Q: What does PBEsol+DMFT give for PRhSm (space group I41md, #109) (remark: 4f levels left out)?
A: The calculated energy gap is 0.0 eV.

Q: What does hybrid DFT (HSE06) give for CsC2N2I3 (space group Pmmn)?
A: The calculated energy gap is 4.3 eV.

As measured, MgZnO2 (alloy, P63mc) has a band gap of 4.5 eV (film).
Task: estimate the hybrid DFT (HSE06) result for MgZnO2 (space group C2/m) (at 10 GPa).
Answer: calculated energy gap 4.4 eV

Q: What does DFT (r2SCAN) give for Ga2Ir2MgY (space group P-3m1, #164)?
A: The calculated energy gap is 0.0 eV.

Task: estimate the HSE12 result for BiTe (space group F-43m, #216).
Answer: calculated energy gap 0.0 eV

Task: estimate the hybrid DFT (HSE06) result for Ba2BiO6Sc (space group R-3, #148) ((0001) plane strained biaxially by +2%, remaining dimensions unchanged).
Answer: calculated energy gap 3.3 eV

Task: estimate the hybrid DFT (HSE06) result for HfSe6Zr2 (space group P-3m1, #164).
Answer: calculated energy gap 1.0 eV

Q: What does r2SCAN+rVV10 give for AcBi2 (space group P21/c, #14) (remark: without spin-orbit coupling)?
A: The calculated energy gap is 0.1 eV.

Task: estimate the hybrid DFT (HSE06) result for C4H10O2SSn (space group Pnma, #62).
Answer: calculated energy gap 5.2 eV

Q: What does DFT (r2SCAN) give for AgMn2Si2Te6 (space group P-31c, #163)?
A: The calculated energy gap is 0.0 eV.

Task: estimate the hybrid DFT (HSE06) result for AgCsMnTe2 (space group Cmme, #67).
Answer: calculated energy gap 2.6 eV

Task: estimate the hybrid DFT (HSE06) result for NiPtS4 (space group C2/m).
Answer: calculated energy gap 0.0 eV

Measurements on unstrained AlN3Ti4 (P63/mmc) find a band gap of 0 eV (a metal, no gap).
Task: estimate the DFT (LDA) result for AlN3Ti4 (space group P63/mmc, #194) (sheared by +1.8% between the [1-100] and [11-20] axes).
Answer: calculated energy gap 0.0 eV

Q: What does DFT (PBEsol) give for HfN2Zr3 (space group Amm2, #38)?
A: The calculated energy gap is 0.0 eV.

Q: What does hybrid DFT (HSE06) give for Li2O4SrTi (space group P3121, #152)?
A: The calculated energy gap is 5.9 eV.

Task: estimate the WC result for LuN2Ti (space group R-3m, #166) (at the lattice parameters of YTiN2).
Answer: calculated energy gap 0.0 eV